Calculated properties

When AgP2O6 (P2/m, monoclinic) is calculated with r2SCAN meta-GGA, the atomic volume is 15.6 Å³/atom.

When ilmenite NaSbO3 (R-3, rhombohedral) is calculated with MACE-MPA-0 (machine-learned potential), the atomic volume is 13.4 Å³/atom. In the lab, it shows a volume of 12.92 Å³/atom (diffraction).

When NaZrSbO (P4/nmm, tetragonal) is calculated with r2SCAN meta-GGA, the atomic volume is 18.8 Å³/atom.

We ran GGA-PBE on B2 IrAl (Pm-3m) and found that its atomic volume is 13.8 Å³/atom.

When Ca2Hg3Tl3 (Im-3m, cubic) is calculated with r2SCAN meta-GGA, the atomic volume is 26.3 Å³/atom.

When Mn6PdAu2 (I4/mmm, tetragonal) is calculated with r2SCAN meta-GGA, the atomic volume is 15.5 Å³/atom.

We ran r2SCAN meta-GGA on Si3Ge3N8 (R3, rhombohedral) (uniaxial strain ∥ [0001]: +4.5%) and found that its atomic volume is 10.7 Å³/atom.

We ran r2SCAN meta-GGA on GdFe4P12 (Im-3) and found that its atomic volume is 13.8 Å³/atom. When it is measured, the volume is 13.93 Å³/atom (diffraction).

We ran r2SCAN meta-GGA on Y2HgH2 (I4/mmm, tetragonal) and found that its atomic volume is 17.0 Å³/atom.

When LiMn2ZnN (P4/mmm) is calculated with r2SCAN meta-GGA, the atomic volume is 12.2 Å³/atom.

When TlNbTeO6 (Ima2, orthorhombic) is calculated with HSE06 hybrid DFT, the atomic volume is 15.2 Å³/atom.

We ran r2SCAN+rVV10 on KLiMnTe2 (I-4m2, tetragonal) and found that its atomic volume is 28.9 Å³/atom.

When Rb2BeP2 (Cmc21, orthorhombic) is calculated with r2SCAN meta-GGA, the atomic volume is 25.5 Å³/atom.

When NiOsAs4 (P2/m, monoclinic) is calculated with r2SCAN meta-GGA, the atomic volume is 16.7 Å³/atom.

When SrBiI (P21/m, monoclinic) is calculated with r2SCAN+rVV10, the atomic volume is 35.4 Å³/atom.

We ran r2SCAN+rVV10 on SnS4 (P1, triclinic) and found that its atomic volume is 25.4 Å³/atom.

When YbI2 (Cmce) is calculated with GGA-PBE, the atomic volume is 46.9 Å³/atom.

We ran RPBE on HfZrC2 (P4/mmm) (1 + 1 superlattice) and found that its atomic volume is 13.0 Å³/atom.

We ran r2SCAN meta-GGA on delafossite YCuO2 (R-3m, rhombohedral) and found that its atomic volume is 15.3 Å³/atom.

When Ca4AsBr5 (C2/m, monoclinic) is calculated with HSEsol, the atomic volume is 30.7 Å³/atom.

We ran r2SCAN meta-GGA on ZrMoTc2 (P4/mmm) and found that its atomic volume is 16.3 Å³/atom.

When C15 CaAl2 is calculated with DFT-LDA, the atomic volume is 20.3 Å³/atom. Experimentally, it has a volume of 21.49 Å³/atom (diffraction).

When Nb2CBr2 (R-3m, rhombohedral) is calculated with r2SCAN+rVV10, the atomic volume is 18.7 Å³/atom.

When KLaCu2Sb2 (Pnnm, orthorhombic) is calculated with DFT-LDA, the atomic volume is 24.1 Å³/atom.

When tetragonal CaC2 (uniaxial strain ∥ [110]: -1.5%) is calculated with PET-OMat-S (machine-learned potential), the atomic volume is 15.9 Å³/atom. In experiments on unstrained CaC2 (P-1), the volume is 16.32 Å³/atom (diffraction).

We ran vdW-DF-cx on AgNiAsCl (R3m, rhombohedral) and found that its atomic volume is 17.7 Å³/atom.

We ran r2SCAN meta-GGA on MnPd4Cu3 (Im-3m) and found that its atomic volume is 13.6 Å³/atom.

We ran r2SCAN meta-GGA on Cs2SbCl6 (P4/mmm, tetragonal) and found that its atomic volume is 32.3 Å³/atom.

We ran GGA-PBE on MgO (Fm-3m, cubic) ((111) plane strained biaxially by +2%) and found that its atomic volume is 10.0 Å³/atom. When unstrained MgO (Fm-3m) is measured, the volume is 9.34 Å³/atom (diffraction).

We ran GGA-PBEsol on InSb-I and found that its atomic volume is 34.6 Å³/atom. Measurements on it find a volume of 33.98 Å³/atom (diffraction).

We ran r2SCAN+rVV10 on K2RhP2 (Cmcm, orthorhombic) and found that its atomic volume is 23.5 Å³/atom.

When Sr6MgCd (P4/mmm, tetragonal) is calculated with r2SCAN meta-GGA, the atomic volume is 45.5 Å³/atom.